First-principles data

We ran r2SCAN on La2RhAg2 in C2/m, monoclinic and found that its 5d-projected local density of states at the Fermi level per eV per lanthanum atom is 0.80, its 4f-projected local density of states at the Fermi level per eV per lanthanum atom is 0.070, its 4d-projected local density of states at the Fermi level per eV per rhodium atom is 0.25 and its 4d-projected local density of states at the Fermi level per eV per silver atom is 0.037. We ran HSE06 on Na2RuTeO6 in R3, rhombohedral and found that its calculated band gap is 2.1 eV. We ran PBEsol on wurtzite BP in P63mc (-1.2% uniaxial strain along [0001]) and found that its average volume per atom is 11 Å³/atom. In experiments on unstrained BP (F-43m), the volume is 11.68 Å³/atom (diffraction). We ran r2SCAN on 3C-GaP and found that its Ga-projected ⟨ω_ph⟩ is 181 cm^-1 and its P-projected ⟨ω_ph⟩ is 322 cm^-1. When P on Si's site in orthorhombic Ba2SiO4 in Pnma (in the growth that favours it most) is calculated with r2SCAN with HSE06 band edges (remark: further charges may be stable), the defect formation enthalpy with the Fermi energy at midgap is -0.94 eV. When Sn(100)/Mg(10-11) is calculated with r2SCAN+rVV10, the interfacial work of separation is 1.32 J/m², the closest atomic contact across the interface is 2.98 Å and the junction contact potential is 0.215 eV. We ran r2SCAN on Ag5BiS5 in C2/m, monoclinic and found that its elastic modulus c46 is 1.3 GPa. We ran r2SCAN on LiCa2YHf3ZrO12 in P41 and found that its net spin moment is 0.0 Bohr magnetons per atom. When MnFePt6Ni in Fmm2, orthorhombic is calculated with MACE-MPA-0 (machine-learned potential), the isotropic shear modulus μ (Hill approximation) is 79.12 GPa, the VRH-averaged elastic modulus E is 212.2 GPa, the frequency of the highest optical mode at Γ in the computed cell is 243.0 cm^-1, the Mn2Pt6Ni–Fe2Pt6Ni mixing energy (Fmmm endmembers as reference) is 5.982 meV atom⁻¹, the VRH Poisson's ratio is 0.341 and the longitudinal sound velocity v_l (polycrystalline) is 4.413 km/s. When Cr2F5 in C2/c, monoclinic is calculated with r2SCAN+U, the maximum spin moment within an atomic sphere is 3.06 μB and the altermagnetic stabilisation energy, min E_other − min E_AM is -0.5 meV per magnetic atom. In the lab, it shows an ordered moment of 3.59 μB (for Cr, 2 K, neutron powder diffraction). When a Ga-on-Zn antisite defect (Ga_Zn) in defect chalcopyrite ZnGa2Te4 is calculated with r2SCAN+rVV10 with HSE06 band edges, the relaxation energy for hole capture in charge state -1 is 0.35 eV, the mean phonon energy ħω for hole capture at q = -1 is 12 meV and the Huang–Rhys factor S (lower bound, hole capture, q = -1) is 28.7. We ran PBEsol on Ca2NiCu in R3m and found that its average volume per atom is 25 Å³/atom. We ran r2SCAN on ScZrCoSi2 in C2/m, monoclinic and found that its average volume per atom is 16 Å³/atom. We ran PBEsol on Pd4Ag2ZnHg in Pmmm (3 + 3 superlattice) and found that its near-Fermi-level density of states (DOS, window half-width ≈ 0.4 eV) is 0.257 states/eV per atom. When the (111) face of vacancy-ordered double perovskite Rb2ZrCl6 in Fm-3m, cubic (top layer RbCl3, then Zr, from the bulk band edges) is calculated with HSE06, the surface electron affinity χ is 2.9 eV. We ran r2SCAN on monoclinic BaCO3 in P21/m and found that its isotropic shear modulus μ (Hill approximation) is 21.28 GPa, its VRH-averaged elastic modulus E is 55.93 GPa, its VRH Poisson's ratio is 0.314, its longitudinal sound velocity v_l (polycrystalline) is 4.330 km/s and its polycrystalline transverse sound velocity is 2.253 km/s. When CdZn4SeTe4 in R3m, rhombohedral ((10-10)-plane biaxial strain: -2.4%) is calculated with Stillinger-Weber (force field) (remark: without LO-TO splitting), the top zone-centre optical mode is 306 cm^-1. When the (21-30) surface of V5Ge3B in P63/mcm is calculated with r2SCAN, the WF is 4.6 eV. We ran r2SCAN on CuCd2GaS4 in Cm, monoclinic and found that its K/G is 2.85, its longitudinal elastic wave velocity (v_l) is 4.52 km/s, its transverse elastic wave velocity v_t is 2.21 km/s, its v_m is 2.48 km/s, its θ_Debye is 264 K and its theoretical minimum κ_L is 0.64 W/m·K. We ran r2SCAN+U on Mg2NiF6 in P4_2/mnm, tetragonal (600 K) and found that its upper cut-off frequency enclosing 50% of the integrated spectral thermal conductivity κ(ω) is 111 cm^-1 and its upper cut-off frequency enclosing 90% of the integrated spectral thermal conductivity κ(ω) is 265 cm^-1. We ran HSE06 on KBa3Sn5SbO16 in P2_1/m, monoclinic and found that its calculated band gap is 3.9 eV. We ran PBEsol on Mg2SiGeP4 in I-4, tetragonal (remark: doubtful) and found that its average ε_∞ is 9.345 and its static refractive index n(0) averaged over directions is 3.057. When the (10-1) face of Ca2La2CuSb4S12 in P1, triclinic is calculated with r2SCAN, the E_surf is 0.3 J/m². When Tm(0001)/Ca3SiO(110) is calculated with r2SCAN+rVV10 (remark: this method failed a lab check: work of separation), the interfacial work of separation is 1.25 J/m².